Q: What unit cell volume has been measured for Ca(BeP)2 (P-3m1, 5 atoms per cell, Guinier X-ray powder diffraction)?
A: 81.31 Å³, or 16.26 Å³ per atom.

Q: What unit cell volume has been measured for KH4C3N3O4 (C2/m, 120 atoms per cell, 150 K, diffraction)?
A: 1259 Å³, or 10.49 Å³ per atom.

Q: What unit cell volume has been measured for ZrV2 (MgZn2 type (C14), P63/mmc, Z = 4)?
A: 209.9 Å³, or 17.49 Å³ per atom.

Task: give the experimental result for PrCo2P2 (I4/mmm, 10 atoms per cell, 295 K, powder X-ray diffraction).
Answer: unit cell volume 148.4 Å³, or 14.84 Å³ per atom

Q: What unit cell volume has been measured for NdMn12 (I4/mmm, 26 atoms per cell, diffraction)?
A: 360.7 Å³, or 13.87 Å³ per atom.

Q: What unit cell volume has been measured for AlH12C4N10F5 (Fdd2, 256 atoms per cell, 293 K, diffraction)?
A: 2239 Å³, or 8.75 Å³ per atom.

Task: give the experimental result for Co3P2O8 (P21/c, 26 atoms per cell, diffraction).
Answer: unit cell volume 319.5 Å³, or 12.29 Å³ per atom

Q: What unit cell volume has been measured for Na5Lu(WO4)4 (I41/a, 104 atoms per cell, 300 K, powder XRD)?
A: 1463 Å³, or 14.07 Å³ per atom.